Computed values

Within r2SCAN meta-GGA, AgAl3 (Pmmm) (at the lattice parameters of NiAl3) is found to have a mean nearest-neighbour (NN) spacing of 2.647 Å and a mean distance d_avg of the 12 nearest atoms from the Ag site of 2.708 Å.

ScMnNi (Imma) was studied in r2SCAN meta-GGA, where its Sc 3d PDOS at EF (states/eV/Sc atom) equals 0.58, its Mn 3d PDOS at EF (states/eV/Mn atom) equals 0.44 and its Ni 3d PDOS at EF (states/eV/Ni atom) equals 0.26.

Pb6GeSn5 (P3m1) was studied in PET-MAD-S 1.6 (machine-learned potential), where its elastic tensor component C44 equals 11.51 GPa, its Poisson's ratio (Voigt–Reuss–Hill average) equals 0.330, its longitudinal acoustic velocity (polycrystalline average) equals 2.806 km/s, its aggregate shear-wave velocity VS equals 1.413 km/s and its Debye temperature ΘD from the average sound velocity equals 141.1 K.

Within r2SCAN+U, LiCu(SO4)(OH) (P21/m) is found to have an oxygen 2p occupation number per atom of 5.0 and a VBM-referenced center of mass of the occupied O 2p partial DOS of -3.32 eV.

Within r2SCAN+rVV10, Cs3BrCl2 (P-3m1) is found to have a mean atomic volume of 43.3 Å³ per atom.

Within MACE-MPA-0 (machine-learned potential), CuIrNi2Al4 (Pmm2) (remark: without LO-TO splitting) is found to have a maximum zone-center phonon frequency (no LO-TO splitting) of 353 cm⁻¹.

Within r2SCAN+rVV10, TaP(001) [I41md]/ZnS(100) [F-43m] is found to have a shortest film–substrate distance of 2.37 Å.

Within r2SCAN+rVV10, MgAlBO4 (Pnma) is found to have a ΔEf of -3.08 eV per atom.

Within r2SCAN meta-GGA, the RuSb/a-ZrO2 interface (remark: a learned potential made the glass) is found to have a workfunction of the detached gate metal of 4.500 eV and an unrelaxed interfacial separation energy per unit area of 0.166 J m⁻².

Ba2ZnSbP (P21/m) was studied in r2SCAN meta-GGA, where its rms displacement of Ba along one axis at 0 K equals 4.3 pm and its rms displacement of Ba along one axis at 300 K equals 11.9 pm.

YZr11N16 (Pm) was studied in r2SCAN meta-GGA, where its magnetic moment per atom equals 0.00 μ_B/atom.

Sr3FeGe2O9 (P-3m1) was studied in r2SCAN+U, where its magnetic moment per atom equals 0.27 μ_B/atom.

Ti in contact with InAs(100) was studied in r2SCAN with HSE06 band edges (remark: this method failed a lab check: a barrier's change between two contacts on one III–V crystal; this method failed a lab check: a barrier's change between two nitrides or other such compounds on Si or Ge), where its electron Schottky barrier equals -0.424 eV and its hole Schottky barrier equals 0.674 eV.

Ba2CoPdO6 (C2/m) was studied in HSE06 hybrid DFT, where its computed spin-resolved band gap (one channel) equals 2.51 eV.

Within GGA-PBEsol, ScNbO4 (C2/m) is found to have a computed minimum direct band gap of 3.723 eV. Experiment gives ScNbO4 (monoclinic wolframite-type, P2/c) a band gap of 4.8 eV (powder, UV-vis diffuse reflectance).

perovskite KMgF3 was studied in r2SCAN meta-GGA, where its ΔEf equals -3.58 eV per atom.

Ag2MnSnTe4 (Pmn21) was studied in r2SCAN+rVV10, where its E(VB) − E(VB−1) in the spin channel of the valence-band maximum equals 0.07 eV.

Cu(110) [Fm-3m] deposited on AlSb(110) [F-43m] was studied in r2SCAN+rVV10 with HSE06 band edges (remark: this method failed a lab check: a barrier's change between two metals on one substrate), where its electron Schottky barrier equals 0.88 eV and its hole Schottky barrier equals 0.67 eV. Experiment gives Cu on AlSb a Schottky barrier for holes of 0.44 eV (p-type).

Within r2SCAN+rVV10 with HSE06 band edges, Fm-3m VN(100) on I4/mmm Sr2TiO4(001) (remark: this method failed a lab check: a barrier's change between two metals on one substrate) is found to have an electron Schottky barrier of 0.24 eV and a hole Schottky barrier of 3.29 eV.

CuAlP2S6 (R3) was studied in r2SCAN+rVV10, where its Pugh's ratio B/G equals 1.63, its speed of sound (longitudinal) equals 4.85 km/s, its S-wave velocity VS equals 2.82 km/s, its Debye sound velocity vD equals 3.12 km/s, its Debye temperature θD equals 344 K and its minimal lattice thermal conductivity (k_min) equals 0.80 W m⁻¹ K⁻¹.

Within r2SCAN meta-GGA, Ca2P2O7 (C2/m) is found to have a hole effective mass along b of 2.1 m_e, a hole effective mass perpendicular to the ab plane of 2.2 m_e and a hole eff. mass (a direction) of 10 m_e.

Li4Pt7As6 (Im-3m) was studied in r2SCAN meta-GGA, where its ΔEf equals -0.60 eV per atom.

Y3Au4Zn2 (Amm2) was studied in r2SCAN meta-GGA, where its Vzz at the Zn nucleus equals -0.52 ×10²¹ V/m², its EFG asymmetry parameter η at the Zn site equals 0.59, its abs(CQ) for Zn equals 1.53 MHz and its highest-frequency Zn NQR line equals 0.432 MHz.

Within r2SCAN meta-GGA, the (40-1) surface of Cu2ZrTe2Se (C2/m) is found to have a surface energy of 0.23 J m⁻².

The 119Sn Mössbauer spectrum of C4H14Cl4N2Sn (P21/c) was studied in r2SCAN+rVV10, where its Sn Mössbauer shift δ (w.r.t. CaSnO3 or SnO2) equals 0.71 mm/s, its Sn quadrupole splitting equals 0.36 mm/s, its Vzz at the Sn nucleus equals -3.87 ×10²¹ V/m² and its EFG asymmetry parameter η at the Sn site equals 0.91.

Within r2SCAN meta-GGA, a (101) slab of NdPdSn (Pnma) (terminated by Nd over NdPdSn) is found to have a surface energy of 0.93 J m⁻².

Sr2FeAs2O6 (C2/m) was studied in r2SCAN+U, where its Nv at 300 K equals 9.7e+20 cm⁻³, its E(VB) − E(VB−1) in the spin channel of the valence-band maximum equals 0.59 eV and its E_VBM − E_VBM(opposite spin) equals 0.38 eV.

TaHfMo4 (P-3m1) was studied in GGA-PBEsol, where its elastic tensor component C33 equals 276.1 GPa, its elastic tensor component C44 equals 90.98 GPa, its direction-averaged ωp equals 6.704 eV, its bare in-plane plasma frequency ωp,ab equals 6.673 eV, its intraband plasma energy for polarisation parallel to the c axis equals 6.766 eV and its direction-averaged resistivity scaling figure of merit (ρ0λ) equals 7.568 10⁻¹⁶ Ω m².

Within r2SCAN+rVV10, MgAl2Te2Se2 (P1) is found to have an elastic constant C45 of -0.4 GPa, an elastic constant C46 of 1.3 GPa and an elastic constant C56 of -0.4 GPa.

Sn5AsTe4 (I4/mmm) was studied in r2SCAN+rVV10, where its mean atomic volume equals 29.9 Å³ per atom.

Ba2Co2As2N (P-1) was studied in r2SCAN meta-GGA, where its ΔEf equals -0.74 eV per atom.

Pa2O4F (R-3m) was studied in r2SCAN meta-GGA, where its average partial charge on protactinium by Bader partitioning equals 2.90 e, its average partial charge on oxygen by Bader partitioning equals -1.26 e and its average partial charge on fluorine by Bader partitioning equals -0.76 e.